Calculated properties

According to r²SCAN, from the optical spectrum, LiBaIn₃ in I-4m2 has a plasma energy of the free electrons of 4.11 eV. According to PBE, RbGd₂SbS₂ in P6₃/mmc has a density of 5.46 g/cm³, an energy above competing phases of 29 meV/atom and a cohesive energy of 4.43 eV/atom. According to r²SCAN+U, Mn2FeMoO6 in P1 has a density of 5.38 g/cm³ and an energy above competing phases of 68 meV/atom. At the r²SCAN level, antifluorite K₂Te shows a volume of 46 Å³ per atom. In the lab, K2Te (Fm-3m) shows a volume of 45.15 Å³/atom (diffraction).